Calculated properties

With r²SCAN, we obtain for La2Ag2O2TeSe [P4mm] a n_o of 2.692 and a n (E ∥ c) of 2.620. Calculations on Ag2CdSiTeSe3 [#8] with r2SCAN and r2SCAN+rVV10 yield a n_b of 2.747, a refractive index for light polarized at θ = 49° from z and φ = 180° from x of 2.765 and a refractive index for light polarized at θ = 41° from z and φ = 0° from x of 2.833. Calculations on Au2Ga2SeS3 [#5] with r²SCAN yield a refractive index for light polarized at θ = 85° from z and φ = 180° from x of 2.502, a n_b of 2.699 and a refractive index for light polarized at θ = 5° from z and φ = 0° from x of 3.026. Calculations on BaAu2F12 [#115] with r²SCAN yield a n_o of 1.572 and a n (E ∥ c) of 1.574. With r²SCAN, we obtain for Ca4Mg3H14 [#189] a n_o of 2.026 and a n (E ∥ c) of 1.963. Calculations on La2TeO6 [#19] with r²SCAN yield a refractive index n_a (E ∥ a) of 1.971, a n_b of 1.951 and a n (E ∥ c) of 1.965. With r2SCAN and r2SCAN+rVV10, we obtain for MgSb2F12 [#5] a refractive index for light polarized at θ = 9° from z and φ = 0° from x of 1.452, a n_b of 1.460 and a refractive index for light polarized at θ = 81° from z and φ = 180° from x of 1.460. Calculations on Sr4SnS5 [#79] with r²SCAN yield a n_o of 2.300 and a n (E ∥ c) of 2.382. Calculations on Ag3PO4 [#161] with r²SCAN yield a n_o of 2.042 and a n (E ∥ c) of 2.051. Experimentally, Ag3PO4 (P-43n) has a refractive index of 1.975 (powder, at 589 nm, grain immersion in index oils). Experimentally, Ag3PO4 (cubic H2_1, P-43n) has a refractive index of 1.975 (at 589 nm). With r²SCAN, we obtain for AgZn2InS4 [#121] a n_o of 2.440 and a n (E ∥ c) of 2.464. With r²SCAN, we obtain for CAs2O5 [#1] a refractive index for light polarized at θ = 61° from z and φ = 168° from x of 1.706, a refractive index for light polarized at θ = 56° from z and φ = −80° from x of 1.803 and a refractive index for light polarized at θ = 48° from z and φ = 48° from x of 1.918. With r2SCAN and r2SCAN+rVV10, we obtain for ZnAl2Te4 [I-4] a n_o of 2.716 and a n (E ∥ c) of 2.722. With r²SCAN, we obtain for Ga2SiTe [#122] a n_o of 3.506 and a n (E ∥ c) of 3.468. With r²SCAN, we obtain for MgGa2SiAs4 [I-42m] a n_o of 3.195 and a n (E ∥ c) of 3.248. With r²SCAN, we obtain for Ag2GeSe2S [#36] a refractive index n_a (E ∥ a) of 2.876, a n_b of 2.878 and a n (E ∥ c) of 3.032. With r2SCAN and r2SCAN+rVV10, we obtain for SrTeSe2 [Pm] a refractive index for light polarized at θ = 83° from z and φ = 180° from x of 2.495, a refractive index for light polarized at θ = 7° from z and φ = 0° from x of 3.534 and a n_b of 3.899. With r2SCAN and r2SCAN+rVV10, we obtain for Sr4BiAsO [I4mm] a n_o of 2.740 and a n (E ∥ c) of 2.653. With r²SCAN, we obtain for PS3F [#7] a refractive index for light polarized at θ = 31° from z and φ = 0° from x of 1.884, a n_b of 1.990 and a refractive index for light polarized at θ = 59° from z and φ = 180° from x of 2.066. Calculations on YBO2Se [#36] with r²SCAN yield a refractive index n_a (E ∥ a) of 2.174, a n_b of 1.799 and a n (E ∥ c) of 1.959. Calculations on Rb2Bi2(SeO3)3F2 [#8] with r²SCAN yield a refractive index for light polarized at θ = 63° from z and φ = 180° from x of 1.813, a refractive index for light polarized at θ = 27° from z and φ = 0° from x of 1.906 and a n_b of 1.938. Calculations on Hf3SnO8 [#3] with r²SCAN yield a n_b of 2.043, a refractive index for light polarized at θ = 88° from z and φ = 180° from x of 2.078 and a refractive index for light polarized at θ = 2° from z and φ = 0° from x of 2.111. With r2SCAN and r2SCAN+rVV10, we obtain for Cd3Te2Se [#9] a n_b of 2.687, a refractive index for light polarized at θ = 48° from z and φ = 0° from x of 2.690 and a refractive index for light polarized at θ = 42° from z and φ = 180° from x of 2.695. Calculations on In5GaF8 [#82] with r²SCAN yield a n_o of 2.083 and a n (E ∥ c) of 2.072. With r²SCAN, we obtain for Ag2Ga2SeS3 [#5] a refractive index for light polarized at θ = 82° from z and φ = 0° from x of 2.523, a n_b of 2.569 and a refractive index for light polarized at θ = 8° from z and φ = 180° from x of 2.597.